Tm2Co2Al [Immm] was studied in r2SCAN, where its energy above the convex hull equals 5 meV atom⁻¹, its density of states at the Fermi level equals 0.72 per eV per atom, its γ<sub>band</sub> equals 8.50 mJ/(mol K²), its crystal density equals 9.00 g cm⁻³ and its net magnetic moment excluding 4f moments equals 0.00 μB per formula unit. Within r2SCAN, trigonal cobalt beryllium germanide Co<sub>3</sub>Be<sub>2</sub>Ge [P-3m1, no. 164] is found to have an energy above the convex hull of 0.0 meV atom⁻¹, a cohesive energy (E<sub>coh</sub>) of 4.48 eV per atom, a density of states at the Fermi level of 0.25 per eV per atom, a γ<sub>band</sub> of 3.60 mJ/(mol K²) and a crystal density of 7.74 g cm⁻³. Within r2SCAN, tetragonal intermetallic Rh<sub>4</sub>CuGa<sub>5</sub> [P4/mmm, no. 123] is found to have an energy above the convex hull of 40 meV atom⁻¹, a cohesive energy (E<sub>coh</sub>) of 4.56 eV per atom, a density of states at the Fermi level of 0.26 per eV per atom, a γ<sub>band</sub> of 6.1 mJ/(mol K²) and a crystal density of 10.16 g cm⁻³. orthorhombic intermetallic Sr<sub>3</sub>Ir<sub>2</sub>Ga<sub>2</sub> [Pbcm, no. 57] was studied in r2SCAN, where its energy above the convex hull equals 26 meV atom⁻¹, its cohesive energy (E<sub>coh</sub>) equals 4.14 eV per atom, its density of states at the Fermi level equals 0.37 per eV per atom, its γ<sub>band</sub> equals 6.09 mJ/(mol K²), its crystal density equals 7.53 g cm⁻³ and its E<sub>form</sub> (SOC) equals -0.507 eV per atom. tetragonal intermetallic La<sub>9</sub>In<sub>2</sub>Sn [P4/mmm, no. 123] was studied in r2SCAN, where its energy above the convex hull equals 2 meV atom⁻¹, its cohesive energy (E<sub>coh</sub>) equals 4.06 eV per atom, its density of states at the Fermi level equals 1.12 per eV per atom, its γ<sub>band</sub> equals 31.7 mJ/(mol K²), its crystal density equals 6.79 g cm⁻³ and its E<sub>form</sub> (SOC) equals -0.444 eV per atom. Within r2SCAN, tetragonal intermetallic ScZn<sub>12</sub> [I4/mmm, no. 139] is found to have a C<sub>V</sub> at 50 K of 117 J/(mol K), a C<sub>V</sub> at 100 K of 230 J/(mol K), a C<sub>V</sub> at 200 K of 295 J/(mol K), a C<sub>V</sub> at 298 K of 311 J/(mol K), a C<sub>V</sub> at 600 K of 321 J/(mol K) and a C<sub>V</sub> at 1000 K of 322 J/(mol K). Within r²SCAN+rVV10, melt-quenched amorphous Al<sub>0.51</sub>Si<sub>0.49</sub>O<sub>x</sub>N<sub>y</sub> (N/(N+O) = 0.43) (remark: a learned potential made the glass) is found to have a S<sub>vib</sub>(300 K) of 1.44 k_B per atom and a ZPE of 101 meV atom⁻¹. Experiment gives IrGa (Pm-3m) a formation enthalpy of -86.6 kJ/mol (by direct synthesis calorimetry). Within r2SCAN, monoclinic intermetallic IrGa [C2/m, no. 12] is found to have an energy above the convex hull of 66 meV atom⁻¹, a cohesive energy (E<sub>coh</sub>) of 5.36 eV per atom, a density of states at the Fermi level of 0.67 per eV per atom, a γ<sub>band</sub> of 3.16 mJ/(mol K²), a crystal density of 15.34 g cm⁻³ and an E<sub>form</sub> (SOC) of -0.353 eV per atom. Within a learned potential, harmonic, at constant volume, on a structure that the potential relaxed and DFT didn't, orthorhombic S<sub>5</sub>SeZr<sub>3</sub> [Pnma, no. 62] is found to have a constant-volume heat capacity C<sub>V</sub> at 298 K (MLIP, harmonic approximation) of 204.3 J/(mol K). Within r2SCAN, Heusler GaNi<sub>2</sub>Ti is found to have a C<sub>V</sub> at 50 K of 25.2 J/(mol K), a C<sub>V</sub> at 100 K of 60.8 J/(mol K), a C<sub>V</sub> at 200 K of 86.4 J/(mol K), a C<sub>V</sub> at 298 K of 93.2 J/(mol K), a C<sub>V</sub> at 600 K of 98.0 J/(mol K) and a C<sub>V</sub> at 1000 K of 99.2 J/(mol K). hexagonal intermetallic Hf<sub>6</sub>MnSn<sub>2</sub> [P-62m, no. 189] was studied in r2SCAN, where its energy above the convex hull equals 5 meV atom⁻¹, its cohesive energy (E<sub>coh</sub>) equals 5.62 eV per atom, its density of states at the Fermi level equals 0.63 per eV per atom, its γ<sub>band</sub> equals 13.41 mJ/(mol K²), its crystal density equals 11.92 g cm⁻³ and its E<sub>form</sub> (SOC) equals -0.301 eV per atom. Within r2SCAN, HoIn [Pm-3m] is found to have an energy above the convex hull of 12 meV atom⁻¹, a density of states at the Fermi level of 0.46 per eV per atom, a γ<sub>band</sub> of 2.18 mJ/(mol K²) and a crystal density of 9.02 g cm⁻³.